Calculated properties

We ran r2SCAN+rVV10 on NH4CdBr3 (Pnma) (remark: has imaginary modes; without LO-TO splitting) and found that its ω_max(Γ) is 3442 cm⁻¹.
We ran PET-OMAD-S (machine-learned potential) on AlPd₂Y (P6₃/mmc) (P = 6 GPa) (remark: without LO-TO splitting) and found that its ω_max(Γ) is 314 cm⁻¹.
When BaO₃Sb (R3̄) (at the lattice parameters of BaBiO₃) is calculated with SevenNet-l3i5 (machine-learned potential) (remark: without LO-TO splitting), the ω_max(Γ) is 515 cm⁻¹. In the lab, unstrained BaO3Sb (breathing-distorted cubic perovskite, Fm-3m) shows a highest zone-centre phonon of 672 cm⁻¹ (powder, Raman scattering).
When Ba₃In₂O₆ (I4/mmm) (uniaxial [110] strain of +2%, laterally clamped) is calculated with r²SCAN (remark: without LO-TO splitting), the ω_max(Γ) is 565 cm⁻¹.